DFT results

- Cs2LiMnO4 (space group Cmc21, no. 36), point defect Fe_Mn, sublattice concentration 1/4: DFT (r2SCAN) net spin moment of the cell 9 μB, largest spin moment on one atom 2.183 μB
- ScNiF5 (space group C2/c), neutral F vacancy (3-fold site), 28-atom cell: DFT (r2SCAN) (remark: not the ground state) net spin moment of the cell 7 μB, largest spin moment on one atom 1.766 μB
- Ca2LaAgF8 (space group I4/mmm, no. 139), point defect Ag_Ca×, 24-atom supercell: TASK net spin moment of the cell 0.999 μB, largest spin moment on one atom 0.283 μB
- cubic CsCdCl3 (space group Pm-3m), neutral Cs vacancy, 35-atom cell: DD-RSH-CAM (remark: doubtful) net spin moment of the cell 0.250 μB, largest spin moment on one atom 0.014 μB
- Cs2CdNiF6 (space group Fm-3m), neutral F vacancy, 30-atom cell: DFT-PBEsol (remark: not the ground state) net spin moment of the cell 5 μB, largest spin moment on one atom 1.636 μB
- SrGaAlS4 (space group P4/nbm, no. 125), point defect Sn_Al, sublattice concentration 1/4: r²SCAN+rVV10 net spin moment of the cell 1 μB, largest spin moment on one atom 0.183 μB
- Cu2InAlO4 (space group Pmma), neutral Al vacancy, 32-atom cell: DFT (r2SCAN) net spin moment of the cell 3 μB, largest spin moment on one atom 0.287 μB
- Ca2Al2Se5 (space group P-3m1, no. 164), point defect Ge_Al, sublattice concentration 1/8: HSE06+D3(BJ) (remark: doubtful) net spin moment of the cell 0.500 μB, largest spin moment on one atom 0.096 μB
- SrTl2O2 (space group R-3m, no. 166), point defect Hg_Tl, sublattice concentration 1/14: r²SCAN+rVV10 net spin moment of the cell 1 μB, largest spin moment on one atom 0.183 μB
- KB2TaO6 (space group Pmn21, no. 31), point defect V_B×, 40-atom supercell: DFT (r2SCAN) net spin moment of the cell 1 μB, largest spin moment on one atom 0.420 μB
- BaLaFeBiO6 (space group Cm), neutral O vacancy (site 2 of 4), 30-atom cell: hybrid DFT (HSE06) net spin moment of the cell 12 μB, largest spin moment on one atom 4.030 μB
- face-centered cubic Co: DFT-PBEsol net spin moment of the cell 44.21 μB, largest spin moment on one atom 1.682 μB [lab value: Co (cubic close-packed (fcc), nanocrystalline, Fm-3m): ordered moment 1.8 μB (film, 21.6 nm, for Co, 300 K, SQUID magnetometry)]
- Sc2PbZrO6 (space group R3, no. 146), point defect Zr_Sc× (site 1 of 2), 70-atom supercell: r²SCAN+rVV10 net spin moment of the cell 1 μB, largest spin moment on one atom 0.147 μB
- In2GaAl3As6 (space group P3m1, no. 156), point defect V_Al× (site 1 of 3), 36-atom supercell: DFT-PBEsol (remark: doubtful) net spin moment of the cell 0.333 μB, largest spin moment on one atom 0.029 μB
- LiFeO3 (space group P1, no. 1), point defect Co_Fe (site 2 of 2), sublattice concentration 1/6: DFT-PBEsol (remark: not the ground state; doubtful: the moment doesn't fit the electron count, so bands are partly filled on this k-mesh) net spin moment of the cell 16.25 μB, largest spin moment on one atom 2.072 μB
- Ag2B2MnO6 (space group R-3, no. 148), point defect Al_B, sublattice concentration 1/8: vdW-DF-cx net spin moment of the cell 12 μB, largest spin moment on one atom 2.698 μB
- PbC2N2S2 (space group C2/c, no. 15), point defect N_i×, 28-atom supercell: TASK net spin moment of the cell 1 μB, largest spin moment on one atom 0.348 μB
- rock-salt CaO (space group Fm-3m), Ge substituting for O, 3.7% Ge: DFT (r2SCAN) net spin moment of the cell 2 μB, largest spin moment on one atom 0.850 μB
- NaCaCrH6 (space group F-43m, no. 216), point defect Mn_Cr, sublattice concentration 1/4: DFT (r2SCAN) net spin moment of the cell 11 μB, largest spin moment on one atom 2.181 μB
- La3CrAlS7 (space group P63), neutral S interstitial, 24-atom cell: hybrid DFT (HSE06) net spin moment of the cell 8 μB, largest spin moment on one atom 3.605 μB
- K2ZnBr4 (space group P21/m, no. 11), point defect Cu_Zn, 25% Cu doping: vdW-DF2 net spin moment of the cell 1.002 μB, largest spin moment on one atom 0.418 μB
- Hg2NiTeO6 (space group R-3, no. 148), point defect Al_Hg, sublattice concentration 1/8: SOGGA (remark: not the ground state; doubtful: the moment doesn't fit the electron count, so bands are partly filled on this k-mesh) net spin moment of the cell 7.459 μB, largest spin moment on one atom 1.503 μB
- CuBC4N4 (space group P-43m, no. 215), point defect Se_N, sublattice concentration 1/16: r²SCAN0 net spin moment of the cell 1 μB, largest spin moment on one atom 0.437 μB
- CaAl2O4 (space group P21/m, no. 11), point defect Mo_Ca, sublattice concentration 1/4: TASK net spin moment of the cell 4 μB, largest spin moment on one atom 3.292 μB